## CeAg2Ge2 (tetragonal ThCr2Si2-type, I4/mmm, Z = 2, 300 K, powder XRD)
Lab-measured results
cell volume: 203 Å³, or 20.30 Å³ per atom

## SrSnP (NbCrN type, P4/nmm, 6 atoms per cell)
Lab-measured results
cell volume: 168.8 Å³, or 28.14 Å³ per atom

## K3SmGa3B12S12I (P6322, 64 atoms per cell, 293 K, diffraction)
Lab-measured results
cell volume: 1347 Å³, or 21.05 Å³ per atom

## Mg3Rh (P63cm, Z = 6, diffraction)
Lab-measured results
cell volume: 446.8 Å³, or 18.62 Å³ per atom

## Sm (β, hcp, P63/mmc, 2 atoms per cell, phase stable above 734 C)
Lab-measured results
cell volume: 67.92 Å³, or 33.96 Å³ per atom

## Li3Zr4F19 (P-1, 52 atoms per cell, 294 K, diffraction)
Lab-measured results
cell volume: 686 Å³, or 13.19 Å³ per atom